{"formula": "C16H6N4O4", "sg": "P21, No. 4", "case": "under 3 GPa pressure", "xc": "PBE0", "calculated direct band gap [eV]": 2.701}
{"formula": "HfTi3O8", "sg": "Cm", "case": "-1% biaxial strain in the (100) plane", "xc": "PBE0", "calculated direct band gap [eV]": 4.845}
{"formula": "Cs2AuCl", "sg": "Cmcm, No. 63", "xc": "r²SCAN", "calculated direct band gap [eV]": 0.959}
{"formula": "rock-salt aluminum nitride", "observed": "AlN (F-43m): smallest direct gap = 5.93 eV (film, spectroscopic ellipsometry)", "xc": "PBE0", "calculated direct band gap [eV]": 8.027}
{"formula": "ordered In0.25Al0.75P", "sg": "I-42m, No. 121", "xc": "PBEsol", "calculated direct band gap [eV]": 1.603}
{"formula": "Ca3BSbO3", "sg": "P63/mmc, No. 194", "xc": "r2SCAN0+SOC", "calculated direct band gap [eV]": 4.045}
{"formula": "Zr2SiGeO8", "sg": "I-4m2, No. 119", "xc": "HSE06", "calculated direct band gap [eV]": 6.793, "hole effective mass (harmonic mean over directions) [mₑ]": 2.678, "50th-percentile optical transition energy [eV]": 11.11}
{"formula": "LiZrPtGa", "sg": "F-43m", "xc": "HSE12s", "calculated direct band gap [eV]": 2.273, "hole effective mass (harmonic mean over directions) [mₑ]": 0.637, "50th-percentile optical transition energy [eV]": 3.675}
{"formula": "Li2CdGeSe2Te2", "sg": "Fmm2", "case": "+2% biaxial strain in the (010) plane, other dimensions held", "xc": "PBEsol", "calculated direct band gap [eV]": 0.482}
{"formula": "YInCl6", "sg": "C2/c", "xc": "HSE06+D3(BJ)", "calculated direct band gap [eV]": 5.012}
{"formula": "β-strontium cyanamide", "sg": "R-3m, No. 166", "case": "shear strain of +5.4% between the [11-20] and [0001] directions", "xc": "MN12-SX", "calculated direct band gap [eV]": 4.476}
{"formula": "Sc2ZnSnO6", "sg": "R3", "case": "+1% uniaxial strain along [0001]", "xc": "DD-r2SCANH", "calculated direct band gap [eV]": 5.843}
{"formula": "LaHfSbO6", "sg": "P312", "case": "+1% biaxial strain in the (11-20) plane", "xc": "LDA", "calculated direct band gap [eV]": 3.395}
{"formula": "C5H12O4", "sg": "I-4, No. 82", "case": "under 8 GPa pressure", "xc": "DSH", "calculated direct band gap [eV]": 9.506}
{"formula": "La4PdO7", "sg": "C2/m, No. 12", "xc": "PBEsol", "calculated direct band gap [eV]": 0.835}
{"formula": "LiAl3As2Se2", "sg": "P-4m2, No. 115", "xc": "HSE06", "calculated direct band gap [eV]": 2.640}